Computed values

[r2SCAN] calcite (calcium carbonate): mean atomic volume = 12 Å^3/atom; vs expt.: volume = 12.20 Å³/atom (diffraction)
[r2SCAN+U] tetragonal iron iridium oxide (FeIrO4) (I41md): magnetic moment per atom = 0.0 Bohr magnetons per atom
[r2SCAN] RbNbO3 (I4/mmm), no spin: density ρ = 2.20 g/cm^3, E_coh per atom = 5.76 eV per atom
[r2SCAN+rVV10] orthorhombic K3NbTe3Se (Pnma): density ρ = 3.80 g/cm^3, ΔE vs. competing phases = -10 meV per atom, E_coh per atom = 3.53 eV per atom
[Boltzmann equation in PET-MAD, on a structure that the potential relaxed and DFT didn't] orthorhombic hafnium tantalum nitride (HfTaN3) (Pmm2), temperature: 300: off-diagonal fraction κOD/κL at room temperature (phonon Boltzmann transport, MLFF) = 1 %, 4-phonon scattering normalised by total scattering for heat-transporting modes at room temperature (phonon Boltzmann equation, MLFF) = 3 %, Λ50 at room temperature (phonon BTE, MLIP) = 40.5 nm
[PBE+D3(BJ)] monoclinic Ga3SeS2 (C2/m), ultrathin sheet, 3-layer stack: cleaving energy = 0.3 J/m²
[r2SCAN] tetragonal lithium strontium nitride (Li4SrN2) (I41/amd): formation enthalpy = -0.5 eV per atom
[HSE06] monoclinic barium neodymium aluminum oxide (Ba2NdAlO5) (P21) (remark: 4f levels left out): calculated E_gap = 5.3 eV
[r2SCAN] cubic zirconium molybdenum fluoride (ZrMoF6) (Fm-3m): mean atomic volume = 18 Å^3/atom
[r2SCAN] trigonal strontium metatantalate (P-31m): density ρ = 6.98 g/cm^3, ΔE vs. competing phases = 35 meV per atom, E_coh per atom = 7.09 eV per atom
[PBE force theorem] monoclinic beryllium chromium fluoride (Be2CrF6) (C2/m), transition: Néel: Curie-Weiss temperature ΘCW from force-theorem exchange parameters = -984 K
[PBEsol] PdAl (P213): electrical resistivity at 300 K = 14 μΩ·cm
[r2SCAN] monoclinic ThGeN3 (P21/c): density ρ = 8.89 g/cm^3, ΔE vs. competing phases = 163 meV per atom, E_coh per atom = 5.61 eV per atom
[r2SCANh] RbNa2AuO2 (Pnnm): magnetic moment per atom = 0.0 Bohr magnetons per atom
[r2SCAN] monoclinic yttrium manganese iron oxide (Y4MnFe3O12) (P21/c): density ρ = 5.71 g/cm^3, ΔE vs. competing phases = 8 meV per atom, E_coh per atom = 6.25 eV per atom
[r2SCAN+rVV10] CaCuAs (P63/mmc): density ρ = 5.05 g/cm^3, ΔE vs. competing phases = -86 meV per atom, E_coh per atom = 4.08 eV per atom
[LDA] cubic calcium gold phosphide (CaAuP) (F-43m): minimum optical phonon frequency ω_min at the Γ point (imaginary modes negative) = 126.0 cm-1
[GW (G0W0@PBEsol)] zincblende aluminum monophosphide, 1.5 GPa: calculated direct band gap = 4.291 eV; vs expt.: AlP (zincblende, F-43m) at ambient pressure: smallest direct gap = 3.63 eV (4 K, optical)
[r2SCAN] cubic Ti-W-Ta-Al compound TiWTaAl (F-43m): G_Hill = 62.36 GPa, Young's modulus (Voigt–Reuss–Hill average) = 168.4 GPa, stiffness matrix element C11 = 232.0 GPa, stiffness matrix element C12 = 165.8 GPa, stiffness matrix element C44 = 95.16 GPa, ν (Hill average) = 0.351
[HSE06] monoclinic Tl2Ge2Se5 (C2/c): calculated E_gap = 2.1 eV; vs expt.: Tl2Ge2Se5 (monoclinic): band gap = 2.0 eV
[r2SCAN] NaNi2Te3 (R-3m): density ρ = 4.73 g/cm^3, ΔE vs. competing phases = 129 meV per atom, E_coh per atom = 3.18 eV per atom
[HSE06] K2Al2As2O7 (P-3m1): calculated E_gap = 5.6 eV
[HSE06] hexagonal lithium europium fluoride (LiEuF3) (P63/m): calculated E_gap = 4.1 eV
[r2SCAN+rVV10] spinel sodium wolframate: magnetic moment per atom = 0.0 Bohr magnetons per atom